Computed values

| compound | symmetry | method | constant-volume heat capacity at 50 K [J/(mol K)] | constant-volume heat capacity at 100 K [J/(mol K)] | constant-volume heat capacity at 200 K [J/(mol K)] | constant-volume heat capacity at 298 K [J/(mol K)] | constant-volume heat capacity at 600 K [J/(mol K)] | constant-volume heat capacity at 1000 K [J/(mol K)] | observed |
|---|---|---|---|---|---|---|---|---|---|
| monoclinic Bi10Mo3O24 | #5 | r²SCAN | 233 | 418 | 640 | 747 | 866 | 899 | - |
| rhombohedral ThNF | #166 | r²SCAN | 12.0 | 31.2 | 53.1 | 62.7 | 71.4 | 73.5 | - |
| BaAs2O6 | P-31m | r²SCAN | 26.1 | 60.3 | 119.7 | 158.4 | 203.4 | 216.0 | - |
| Na2WO4 | Fd-3m | r²SCAN | 25.9 | 68.6 | 114.8 | 135.8 | 161.0 | 169.4 | heat capacity = 139.8 J/(mol K) (298 K, NIST-JANAF assessment of calorimetric data) |
| hexagonal CsSmO2 | #194 | r²SCAN | 27.6 | 52.8 | 79.2 | 89.2 | 96.8 | 98.8 | - |
| monoclinic perovskite BiMnO3 | #15 | r2SCAN+U | 21.5 | 47.0 | 84.5 | 102.0 | 118.0 | 122.5 | - |
| triclinic NiV3O8 | #1 | r2SCAN+U | 22 | 78 | 169 | 218 | 272 | 289 | - |
| monoclinic Gd2SiO5 | #14 | r²SCAN | 27.2 | 66.4 | 118.4 | 146.4 | 180.8 | 192.0 | - |